DFT results

orthorhombic Tl2Be3S4 [Ibam, No. 72] was studied in r2SCAN+rVV10, where its energy of formation equals -0.90 eV per atom.
orthorhombic iron sesquioxide [Cmc21, No. 36] was studied in r2SCAN+U, where its energy of formation equals -1.56 eV per atom. When Fe2O3 (α, R-3c) is measured, the formation enthalpy is -824.2 kJ/mol (298 K).
Within r2SCAN, Tl2GeF6 [Fm-3m] is found to have an energy of formation of -2.46 eV per atom.
Within PBEsol, rhombohedral NaO3Br [R3m, No. 160] is found to have an energy of formation of -0.66 eV per atom. In experiments on NaO3Br (P213), the formation enthalpy is -334.1 kJ/mol (298.15 K, National Bureau of Standards evaluation of thermochemical measurements).
monoclinic hafnium trisulphide [P21/m, No. 11] was studied in r2SCAN+rVV10, where its energy of formation equals -1.39 eV per atom.
Within SevenNet-0 (machine-learned potential), LuRbTe2 [I4/mcm] is found to have an energy of formation of -1.19 eV per atom.
Within r2SCAN, rhombohedral Mn3Ti3O8 [R-3m, No. 166] is found to have an energy of formation of -2.69 eV per atom.
Within optB86b-vdW, rhombohedral Pm2GeBr2 [R-3m, No. 166] is found to have an energy of formation of -1.50 eV per atom.
Within r2SCAN, ZnGeS2 [Pnma] is found to have an energy of formation of -0.58 eV per atom.
Within PET-OMAD-S (machine-learned potential), hexagonal rhenium diboride is found to have an energy of formation of -0.46 eV per atom.
hexagonal URu3B2 [P6/mmm, No. 191] was studied in r2SCAN, where its energy of formation equals -0.53 eV per atom.
CdSe [P63/mmc] was studied in PBEsol, where its energy of formation equals -0.44 eV per atom. As measured, CdSe (α, P63mc) has a formation enthalpy of -146.8 kJ/mol (298.15 K, Knudsen/torsion effusion).
hexagonal titanium monoarsenide [P63/mmc, No. 194] was studied in r2SCAN, where its energy of formation equals -1.06 eV per atom.
trigonal In2AlAs3 [P-3m1, No. 164] was studied in r2SCAN (remark: doubtful: it includes the strain energy of another functional's geometry), where its energy of formation equals -0.18 eV per atom.
triclinic Na4Fe2O5 [P-1, No. 2] was studied in r2SCAN, where its energy of formation equals -1.65 eV per atom.
orthorhombic BiInO4 [Cmmm, No. 65] was studied in r2SCAN, where its energy of formation equals -1.30 eV per atom.
tetragonal V2Mn2Fe [P4/nmm, No. 129] was studied in r2SCAN, where its energy of formation equals -0.15 eV per atom.
Within r2SCAN+rVV10, trigonal CaY2BiPo2 [P-3m1, No. 164] is found to have an energy of formation of -1.34 eV per atom.
α-beryllium dichloride was studied in r2SCAN+D3, where its energy of formation equals -1.66 eV per atom. As measured, it has a formation enthalpy of -494 kJ/mol (SiS2 type).
Within r2SCAN, tetragonal HfTi3N4 [P4/mmm, No. 123] is found to have an energy of formation of -1.91 eV per atom.
ZrS [P4/nmm] was studied in r2SCAN, where its energy of formation equals -1.66 eV per atom.
tetragonal Ga2SnI2 [I-4m2, No. 119] was studied in r2SCAN+rVV10, where its energy of formation equals -0.25 eV per atom.
Within PBE, cubic Ni2FeGa [Fm-3m, No. 225] is found to have an energy of formation of -0.20 eV per atom.
Within PBE, monoclinic Mg4PdO5 [C2/m, No. 12] is found to have an energy of formation of -2.16 eV per atom.